Simulation summary

[DFT-r2SCAN] CaYCo4P4 (P4/mmm): cell volume per atom = 13.8 Å^3/atom
[r2SCAN+rVV10] ZnSnSe2 (P3m1): cell volume per atom = 24.9 Å^3/atom
[PET-OMAD-S (machine-learned potential)] Al2CO (P-4m2), -1% isotropic strain within the (001) plane: cell volume per atom = 11.0 Å^3/atom
[SevenNet-0 (machine-learned potential)] ZnIn2S2Se2 (C2): cell volume per atom = 27.0 Å^3/atom
[DFT-r2SCAN] Mg3Ni4As4 (Immm): cell volume per atom = 14.8 Å^3/atom
[HISS+SOC] LaNiAl4Ge2 (R-3m), +1% isotropic strain within the (0001) plane: cell volume per atom = 19.6 Å^3/atom
[DFT-r2SCAN] Pd4Cu3Au (Pmma): cell volume per atom = 14.1 Å^3/atom
[DFT-r2SCAN] LaNi2Si2 (I4/mmm): cell volume per atom = 16.3 Å^3/atom
[DFT-r2SCAN] Sc2AlN (C2/c): cell volume per atom = 16.1 Å^3/atom
[DFT-PBEsol] MoIr3 (P63/mmc), -1.5% biaxial strain in the (0001) plane: cell volume per atom = 13.9 Å^3/atom [lab value: unstrained MoIr3 (P63/mmc): volume = 14.29 Å³/atom (diffraction)]
[DFT-r2SCAN] CsAg (P2_13): cell volume per atom = 45.6 Å^3/atom
[DFT-r2SCAN] CoRh5 (P-3m1): cell volume per atom = 13.4 Å^3/atom